Computed values

## NbMo (space group P4/nmm), 2 + 2 superlattice
vdW-DF2 results
atomic volume: 17.9 Å3/atom

## NaMnRuBr6 (space group P312), double counting: following, kelvin: 600
PBEsol+DMFT at 600 K, paramagnetic results
largest long-lived local moment along one axis in paramagnetic DMFT: 4.8 Bohr magnetons
largest equal-time local moment ⟨m_z²⟩^(1/2) from dynamical mean-field theory (DMFT): 4.84 Bohr magnetons

## CaZn2Sb2 (space group P-3m1)
DFT-PBEsol results
atomic volume: 24.7 Å3/atom
experiment: volume 25.50 Å³/atom (diffraction)

## NaTaN2 (space group R-3m), -2.4% biaxial strain in the (11-20) plane
DFT-r2SCAN results
atomic volume: 11.4 Å3/atom